At the r²SCAN+U level, vanadium monoxide (P3m1) shows a spontaneous magnetization of 0.00 T and a ferromagnetic stabilization energy relative to the lowest competing magnetic order of -410 meV per magnetic atom.
At the r²SCAN+U level, trimanganese tetraoxide (I4₁/amd) shows a spontaneous magnetization of 0.00 T and a ferromagnetic stabilization energy relative to the lowest competing magnetic order of -44 meV per magnetic atom. As measured, Mn3O4 (I41/amd) has a saturation magnetisation of 0.274 T (body-centred tetragonal, 0 K).
At the r²SCAN+U level, CsFePdF₆ (cesium iron palladium fluoride) (Imma) shows a spontaneous magnetization of 0.23 T.
At the r²SCANh level, BaSrScOsO₆ (F-43m) shows a spontaneous magnetization of 0.00 T.
According to r²SCAN+U, CuMnF₄ (copper manganese fluoride) (C2/m) has a spontaneous magnetization of 0.63 T and a ferromagnetic stabilization energy relative to the lowest competing magnetic order of -62.8 meV per magnetic atom.
At the r²SCAN+U level, GaMoO₃ (gallium molybdenum oxide) (R-3) shows a spontaneous magnetization of 0.00 T.
According to r²SCAN, Sr2CoSbO6 (P-1) has a spontaneous magnetization of 0.00 T.
According to r²SCAN+U, chromium(II) oxide (R-3m) has a spontaneous magnetization of 0.00 T and a ferromagnetic stabilization energy relative to the lowest competing magnetic order of -166 meV per magnetic atom.
At the r²SCAN level, the Pa-Au-In compound Pa₂Au₂In (P4/mbm) shows a spontaneous magnetization of 0.00 T and a spin polarization ratio at the Fermi energy (absolute value) of 0.0 %.
At the r²SCAN+U level, iron tetrafluoride (P-42₁m) shows a spontaneous magnetization of 0.00 T and a ferromagnetic stabilization energy relative to the lowest competing magnetic order of -3.2 meV per magnetic atom.
At the GGA-PBE level, silver chromium diselenide (R3m) shows a spontaneous magnetization of 0.00 T and a ferromagnetic stabilization energy relative to the lowest competing magnetic order of -1 meV per magnetic atom. Measurements on it find a saturation moment per atom of 0.7 μB (hexagonal delafossite-type, polar R3m, single crystal, in a saturating field, pulsed-field magnetization).
According to r²SCAN+U, rock-salt CoO (Fm-3m) has a spontaneous magnetization of 0.00 T and a ferromagnetic stabilization energy relative to the lowest competing magnetic order of -69 meV per magnetic atom.
According to r²SCAN+rVV10, LaMnSbO (P4/nmm) has a spontaneous magnetization of 0.00 T.
At the r²SCAN+U level, Na4NiOF4 (Pmmn) shows a spontaneous magnetization of 0.00 T and a ferromagnetic stabilization energy relative to the lowest competing magnetic order of -31 meV per magnetic atom.
At the r²SCAN+U level, MnVO3 (P-1) shows a spontaneous magnetization of 0.00 T and a ferromagnetic stabilization energy relative to the lowest competing magnetic order of -6.8 meV per magnetic atom.
According to r²SCAN, BaSrNbMoO₆ (F-43m) has a spontaneous magnetization of 0.00 T, a spin polarization ratio at the Fermi energy (absolute value) of 0.0 % and a ferromagnetic stabilization energy relative to the lowest competing magnetic order of -183.6 meV per magnetic atom.